DFT results

crystal; symmetry; theory; remark; ΔE_f [eV atom⁻¹]; lab value
Mg2GeO4 (magnesium orthogermanate); Imma; hybrid DFT (HSE06); -; -2.4; -
Ta4ZrRh; P4/mmm; hybrid DFT (HSE06); -; -0.1; -
V4ZnGeN2; P-6m2; DFT (r2SCAN); -; -0.8; -
As3SbSc4; Pm-3m; DFT (LDA); -; -1.3; -
L21 Co2FeGe; -; DFT (PBE); -; -0.2; formation enthalpy = -46 kJ/mol (at 298 K, by direct synthesis calorimetry)
AlTaO4 (aluminum orthotantalate); I41md; hybrid DFT (HSE06); -; -3.0; -
Cu2RhZn4; I4/mmm; AM05; doubtful: it includes the strain energy of another functional's geometry; -0.1; -
Zn2OSe; P4/nmm; SevenNet-l3i5 (machine-learned potential); -; -0.8; -